Calculated properties

GdPt3Si (P4mm, no. 99) by r2SCAN+rVV10 -> bulk modulus B0 179 GPa
CuGaSi2As4 (I-42m, no. 121), temperature: 300 by self-consistent phonons (a learned potential corrected by r2SCAN, on DFT's structure as the potential relaxed it when warm) -> lowest static phonon frequency in the supercell at 300 K (SCPH, r2SCAN-corrected potential) 46 cm^-1, lowest cell-doubling ω_static (SCPH, 300 K, r2SCAN-corrected MLP) 57 cm^-1, static frequency of the lowest-lying zone-centre optic mode at 300 K by SCPH with an interatomic potential corrected to the r2SCAN level 87 cm^-1, static frequency of the lowest zone-center optical phonon, if polar, at 300 K (SCPH, r2SCAN-corrected potential) 87 cm^-1, degree of anharmonicity at 300 K with zero-point vibrations included (SCPH, ML potential corrected to r2SCAN) 0.19, V(300 K) from SCPH with an ML potential corrected to r²SCAN 21.21 Å³/atom
InSiTe (R-3m, no. 166) by r2SCAN+rVV10 -> layer thickness d (between outermost atomic centres) 8.83 Å, layer strain upon isolation from the bulk 0.0 %, interlayer d-spacing of the bulk 12.26 Å, min. interlayer contact length 4.16 Å
WS (I4_1md, no. 109) by HSE -> calculated bandgap energy 0.00 eV
MgO, interstitial Co diffusion, rock-salt, q=0, unpaired electrons: 1 by RPA+ on HSE06's orbitals (remark: this method missed its lab check) -> migration energy for three-dimensional diffusion 0.10 eV
Al2SiO5 (Pmmn, no. 59) by HSE -> calculated bandgap energy 7.21 eV; vs experimental value: Al2SiO5 (Pnma): band gap 9.1 eV (single crystal, XPS valence edge plus core-level electron energy loss onset)
Ba2CaSr3F6 (C2/m, no. 12) by r2SCAN+SOC -> N(E) within ~0.4 eV of EF 0.377 states/eV per atom, ΔH_mix relative to BaSrF2 (R-3m) and CaSrF2 (R-3m) 3.725 meV atom⁻¹
CaV2As2 (I4/mmm) by r²SCAN -> average QTAIM charge of Ca 1.45 e, average QTAIM charge of V 0.84 e, average QTAIM charge of As -1.56 e
InMo3Te3 (P6_3/m, no. 176), hole transport by r2SCAN + spin-orbit coupling (remark: The undoped crystal's own electrons and holes change the coefficient by 10 μV/K or more up to 10²⁰ per cm³ at 300 K, up to 10²⁰ at 600 K and up to 10²⁰ at 900 K, and the second set's often at heavier doping and lower temperature too. Those values, of which some even have their sign reversed, hang on the overlap, and on giving electrons and holes the same relaxation time. r2SCAN can close a real gap) -> S at carrier concentration 1e+18 cm⁻³ and T = 900 K -6 uV/K, S at carrier concentration 1e+19 cm⁻³ and T = 900 K -6 uV/K, S at carrier concentration 1e+20 cm⁻³ and T = 900 K -6 uV/K, S at carrier concentration 1e+21 cm⁻³ and T = 900 K -19 uV/K
CaNi5Zn7 (Imm2, no. 44) by r²SCAN -> bulk resistivity times mean free path along the axis where the product is largest 28.7 ×10⁻¹⁶ Ω m²
Tl2Ge2O7 (Fd-3m) by HSE -> calculated bandgap energy 1.33 eV
a-Hf0.56Si0.38Al0.06OxNy (N/(N+O) = 0.43) by r2SCAN with HSE06's shift (remark: a learned potential made the glass) -> calculated Eg (Tauc) 3.852 eV, index of refraction (n) for 633 nm light 2.149
HfNbCAs (P6_3mc, no. 186) by r²SCAN -> real part ε1 of the complex permittivity for 633 nm light 0.42, Im(ε) at 633 nm 18
CsCo(SO4)2 (P-1, no. 2) by HSE -> calculated bandgap energy 2.72 eV
Y8PSe4S3 (R-3m) by r²SCAN -> bare plasma frequency ωpl 3.68 eV, rms band velocity at the Fermi level 5.43 ×10⁵ m/s, ρλ 21.6 ×10⁻¹⁶ Ω m², minimum plasma energy ħω_p 2.87 eV, largest principal plasma frequency 4.03 eV, ρλ product along the best axis 18.4 ×10⁻¹⁶ Ω m²
wolframite InTaO4 (P2/c, no. 13), native In interstitial (In_i) by r2SCAN with HSE06 band edges (remark: further charges may be stable) -> emission linewidth at 300 K for hole capture by the +1 charge state 0.67 eV